First-principles data

1. GeO2N [Pm]: r2SCAN+rVV10 hole mass (along b) 1.2 m_e, hole mass (along a) 5.4 m_e
2. K2PbNpS4 [P2/m]: r2SCAN+rVV10 hole mass (at 8° from a) 0.48 m_e, hole mass (along b) 1.2 m_e, hole mass (at 8° from the normal to the ab plane) 3.2 m_e
3. wurtzite InSb: r2SCAN+rVV10 hole mass (in the ab plane) 0.43 m_e, hole mass (along c) 0.65 m_e; vs expt.: InSb (F-43m): hole mass 0.4 m_e (density-of-states); InSb (phase not stated): hole mass 0.4 m_e (4 K)
4. Cs2K2PuO6 [C2/m]: DFT (r2SCAN) hole mass (at 4° from the normal to the ab plane) 2.8 m_e, hole mass (along b) 4.8 m_e, hole mass (at 4° from a) 15 m_e
5. K2Cr2TiS6 [C2/m]: DFT (r2SCAN) hole mass (along a) 0.73 m_e, hole mass (along b) 0.98 m_e, hole mass (normal to the ab plane) 41 m_e
6. Tl2P2S6 [Immm]: DFT (r2SCAN) hole mass (along c) 1.0 m_e, hole mass (along a) 1.3 m_e, hole mass (along b) 36 m_e
7. beta-Pb3V2O8: DFT (r2SCAN) hole mass (at 3° from c) 2.6 m_e, hole mass (along b) 5.1 m_e, hole mass (at 3° from the normal to the bc plane) 7.5 m_e
8. Rb2Ga2As2O [C2/m]: r2SCAN+rVV10 hole mass (along b) 0.26 m_e, hole mass (at 4° from c) 3.6 m_e, hole mass (at 4° from the normal to the bc plane) 4.1 m_e
9. SrMgNi(PO4)2 [P-1]: r2SCAN+U hole mass (at 7° from [110]) 4.9 m_e, hole mass (at 8° from the normal to the ab plane) 21 m_e, hole mass (at 17° from [1−10]) 38 m_e
10. Li3Cr2TiO6 [P-1]: r2SCAN+U hole mass (at 6° from [1−1−1]) 2.3 m_e, hole mass (at 26° from the normal to the bc plane) 12 m_e
11. Pb2Cu3O2(NO3)2(SeO3)2 [Cmc21]: r2SCAN+rVV10 hole mass (along a) 5.4 m_e, hole mass (along b) 24 m_e
12. BaHfGeO5 [C2/c]: DFT (r2SCAN) hole mass (along c) 0.52 m_e, hole mass (normal to the bc plane) 24 m_e, hole mass (along b) 32 m_e
13. C14H18Ag2Br4N2 [P21/c]: r2SCAN+rVV10 hole mass (at 7° from c) 7.8 m_e, hole mass (at 7° from the normal to the bc plane) 38 m_e, hole mass (along b) 50 m_e
14. C10H16Br6In2P2 [Pm]: r2SCAN+rVV10 hole mass (along [10−1]) 4.7 m_e, hole mass (at 8° from [101]) 12 m_e, hole mass (along b) 15 m_e
15. RbSrNbSe4 [P21/m]: r2SCAN+rVV10 hole mass (along b) 0.46 m_e, hole mass (at 18° from a) 2.2 m_e, hole mass (at 18° from the normal to the ab plane) 9.2 m_e
16. Sr2CmO4 [Pbam]: DFT (r2SCAN) hole mass (along c) 2.0 m_e, hole mass (along a) 2.9 m_e
17. BaCu2S2 [I41/amd]: DFT (r2SCAN) hole mass (in the ab plane) 0.78 m_e, hole mass (along c) 13 m_e
18. ordered VI1.5Br1.5 [Pm]: r2SCAN+U+rVV10 hole mass (along c) 1.6 m_e, hole mass (normal to the bc plane) 2.5 m_e, hole mass (along b) 2.5 m_e
19. Na(H3PO4)(H2PO4) [P21/c]: DFT (r2SCAN) hole mass (at 10° from a) 17 m_e, hole mass (along b) 18 m_e, hole mass (at 10° from the normal to the ab plane) 34 m_e
20. As2P [Cm]: r2SCAN+rVV10 hole mass (at 4° from c) 0.19 m_e, hole mass (at 4° from the normal to the bc plane) 0.40 m_e, hole mass (along b) 1.7 m_e
21. monoclinic InSe: r2SCAN+rVV10 hole mass (at 29° from c) 0.18 m_e, hole mass (along b) 0.39 m_e, hole mass (at 29° from the normal to the bc plane) 1.1 m_e; vs expt.: InSe (3-layer polytype, R3m): hole mass 0.73 m_e (in the basal plane, photoluminescence of acceptor levels)
22. Rb3Pa3UN8 [R-3m]: DFT (r2SCAN) hole mass (in the ab plane) 1.2 m_e, hole mass (along c) 6.4 m_e
23. OsSbS [P21/c]: DFT (r2SCAN) hole mass (along b) 0.63 m_e, hole mass (at 9° from a) 0.94 m_e, hole mass (at 9° from the normal to the ab plane) 1.7 m_e
24. Na2SiAs2 [Ibam]: DFT (r2SCAN) hole mass (along c) 0.71 m_e, hole mass (along a) 1.5 m_e, hole mass (along b) 6.4 m_e